Simulation summary

A15 V$_{3}$Sb in Pm-3n, cubic by PBEsol (remark: doubtful) → N(E) within ~0.2 eV of E$_{F}$ 0.566 states/eV per atom
Y$_{2}$C in R-3m, rhombohedral, +4.5% equibiaxial strain in (0001) by PBEsol → N(E) within ~0.2 eV of E$_{F}$ 1.089 states/eV per atom, mean Fermi velocity ⟨v$_{F}$⟩ 1.881 10⁵ m/s, intraband plasma frequency ω$_{p}$ (isotropic average) 2.117 eV, Drude plasma frequency for light polarized in the basal plane 2.384 eV, ħω_p,c 1.442 eV, product of resistivity and electron mean free path, averaged over directions 19.42 10⁻¹⁶ Ω m²
AuCd-type PtMo, +0.75% equibiaxial strain in (010) by PBEsol → N(E) within ~0.2 eV of E$_{F}$ 0.708 states/eV per atom, mean Fermi velocity ⟨v$_{F}$⟩ 3.876 10⁵ m/s, intraband plasma frequency ω$_{p}$ (isotropic average) 5.141 eV, product of resistivity and electron mean free path, averaged over directions 9.196 10⁻¹⁶ Ω m², strain energy 3.326 meV/atom, average in-plane normal stress (+ tensile, − compressive) 4.723 GPa
Co$_{2}$HfSi$_{2}$ in I4/mmm, tetragonal by PBEsol → N(E) within ~0.2 eV of E$_{F}$ 0.509 states/eV per atom, polycrystalline shear modulus in the Voigt-Reuss-Hill approximation 114.4 GPa, Young's modulus (Voigt–Reuss–Hill average) 289.9 GPa, elastic modulus C$_{11}$ 327.2 GPa, elastic modulus C$_{12}$ 141.0 GPa, elastic modulus C$_{13}$ 142.8 GPa
Ca$_{2}$N in R-3m, rhombohedral by PBEsol → N(E) within ~0.2 eV of E$_{F}$ 0.299 states/eV per atom, mean Fermi velocity ⟨v$_{F}$⟩ 4.594 10⁵ m/s, intraband plasma frequency ω$_{p}$ (isotropic average) 2.690 eV, Drude plasma frequency for light polarized in the basal plane 3.225 eV, ħω_p,c 0.952 eV, product of resistivity and electron mean free path, averaged over directions 31.48 10⁻¹⁶ Ω m² [measured: plasma energy = 2.78 eV (Drude-Lorentz fit to reflectivity)]
TaSiC2 in P3m1 by r2SCAN → N(E) within ~0.2 eV of E$_{F}$ 0.250 states/eV per atom
4H hexagonal Ag, starting from the P63/mmc structure by optB86b-vdW → N(E) within ~0.2 eV of E$_{F}$ 0.276 states/eV per atom
Ti$_{2}$Co in Fm-3m, cubic by PBEsol → N(E) within ~0.2 eV of E$_{F}$ 0.955 states/eV per atom, intraband plasma frequency ω$_{p}$ (isotropic average) 4.529 eV, product of resistivity and electron mean free path, averaged over directions 8.199 10⁻¹⁶ Ω m²
MoAlC$_{2}$ in P-6m2, hexagonal by r2SCAN → N(E) within ~0.2 eV of E$_{F}$ 0.223 states/eV per atom, mean Fermi velocity ⟨v$_{F}$⟩ 8.049 10⁵ m/s
MoAg in Cmmm, -2% uniaxial strain along [001] by LDA → N(E) within ~0.2 eV of E$_{F}$ 0.719 states/eV per atom, mean Fermi velocity ⟨v$_{F}$⟩ 5.680 10⁵ m/s
W$_{2}$TaMo in P4/mmm, tetragonal, at the lattice parameters of TiTaW$_{2}$ by PBE → N(E) within ~0.2 eV of E$_{F}$ 0.376 states/eV per atom, mean Fermi velocity ⟨v$_{F}$⟩ 7.904 10⁵ m/s
hcp Re in P63/mmc by PBEsol → N(E) within ~0.2 eV of E$_{F}$ 0.845 states/eV per atom, mean Fermi velocity ⟨v$_{F}$⟩ 5.571 10⁵ m/s, intraband plasma frequency ω$_{p}$ (isotropic average) 7.763 eV, Drude plasma frequency for light polarized in the basal plane 7.144 eV, ħω_p,c 8.873 eV, product of resistivity and electron mean free path, averaged over directions 5.817 10⁻¹⁶ Ω m²
CdSr in Pm-3m, cubic, [001], [110] shear strain component = +1.12% by LDA → N(E) within ~0.2 eV of E$_{F}$ 0.642 states/eV per atom, mean Fermi velocity ⟨v$_{F}$⟩ 5.923 10⁵ m/s, strain energy 0.290 meV/atom, stress in shear 0.287 GPa
AlGaSr, (11-20) surface slab, ≈11 Å thick, Al → Cd substitution at the outermost Al sites by PBEsol → N(E) within ~0.2 eV of E$_{F}$ 0.736 states/eV per atom
V in Im-3m, +1% biaxial strain in the (001) plane, other dimensions held by PBEsol → N(E) within ~0.2 eV of E$_{F}$ 1.746 states/eV per atom, mean Fermi velocity ⟨v$_{F}$⟩ 4.006 10⁵ m/s, intraband plasma frequency ω$_{p}$ (isotropic average) 8.246 eV, Drude plasma frequency for light polarized in the basal plane 8.220 eV, ħω_p,c 8.297 eV, product of resistivity and electron mean free path, averaged over directions 3.440 10⁻¹⁶ Ω m² [measured: unstrained V (Im-3m): plasma energy = 5.29 eV (from infrared Drude fit, optical), plasma energy = 4.9 eV (295 K, Drude fit), plasma energy = 5.2 eV]
SnNi in Pnma, orthorhombic, uniaxial [001] strain of -0.75% by BLYP → N(E) within ~0.2 eV of E$_{F}$ 0.281 states/eV per atom